formula  space group  functional  remark  result  experimental value
Ag  Fm-3m  vdW-DF3-opt2  -  longitudinal sound speed cl 3.76 km s⁻¹; speed of sound (shear) 1.72 km s⁻¹; T_Debye 221 K  longitudinal speed of sound = 3.6 km/s (isotropic), transverse speed of sound = 1.61 km/s (isotropic), Debye temperature = 210 K (calorimetric, from specific heat at very low temperatures)
hexagonal GdAgGe  P-62m  revPBE  -  longitudinal sound speed cl 3.94 km s⁻¹; speed of sound (shear) 2.29 km s⁻¹; T_Debye 270 K  -
3C-SiC  F-43m  revPBE+D3  -  longitudinal sound speed cl 12.1 km s⁻¹; speed of sound (shear) 7.67 km s⁻¹; T_Debye 1147 K  longitudinal speed of sound = 11.2 km/s (cubic), Debye temperature = 1200 K (3C, quoted as acoustic-phonon Debye temperature, approximate); SiC (P63mc): transverse speed of sound = 7.62 km/s (ceramic, pressureless sintered Regular Hexoloy, residual porosity, density 3.152 g/cm3, ultrasonic)
amorphous Al45B39Si16 oxynitride with 46% N  -  r2SCAN+rVV10  a learned potential made the glass  speed of sound (longitudinal) 8.18 km s⁻¹; transverse elastic wave velocity 4.52 km s⁻¹  -
hexagonal Pd2Si  P-62m  vdW-DF-cx  -  longitudinal sound speed cl 5.34 km s⁻¹; speed of sound (shear) 2.41 km s⁻¹; T_Debye 326 K  Debye temperature = 337 K (calorimetric, low-temperature specific heat)
CaWO4  I41/a  LAK  -  longitudinal sound speed cl 4.91 km s⁻¹; speed of sound (shear) 2.64 km s⁻¹; T_Debye 370 K  longitudinal speed of sound = 4.553 km/s (tetragonal, 295 K, Hill average of single-crystal elastic constants), transverse speed of sound = 2.465 km/s (tetragonal, 295 K, Hill average of single-crystal elastic constants), Debye temperature = 349.5 K (tetragonal, 293 K, from elastic constants, Hill average of single-crystal elastic constants)
cubic Nb3Sn  -  vdW-DF-cx  -  longitudinal sound speed cl 5.00 km s⁻¹; speed of sound (shear) 2.01 km s⁻¹; T_Debye 257 K  Debye temperature = 234 K (A15)
amorphous Nb68Ti14W11Si7 oxide  -  r2SCAN+rVV10  a learned potential made the glass; the cells have voids  speed of sound (longitudinal) 4.45 km s⁻¹; transverse elastic wave velocity 2.46 km s⁻¹  -
CdCr2Se4 spinel  -  rVV10  -  longitudinal sound speed cl 4.27 km s⁻¹; speed of sound (shear) 2.09 km s⁻¹; T_Debye 243 K  Debye temperature = 360 K (spinel, 90 K)
hexagonal CeCo3B2  P6/mmm  GGA-PBEsol  -  longitudinal sound speed cl 6.71 km s⁻¹; speed of sound (shear) 3.74 km s⁻¹; T_Debye 562 K  Debye temperature = 505 K (calorimetric, T^3 term of low-temperature specific heat)
glassy Al2O3-B2O3-P2O5 (molar ratio 52:35:13)  -  r2SCAN+rVV10  a learned potential made the glass  speed of sound (longitudinal) 6.20 km s⁻¹; transverse elastic wave velocity 3.55 km s⁻¹  -
fcc Pb  -  BEEF-vdW  -  longitudinal sound speed cl 2.21 km s⁻¹; speed of sound (shear) 1.03 km s⁻¹; T_Debye 106 K  longitudinal speed of sound = 2.158 km/s (298 K), transverse speed of sound = 700 m/s, or 0.7 km/s (rolled), Debye temperature = 102 K (fcc, 0 K, calorimetric)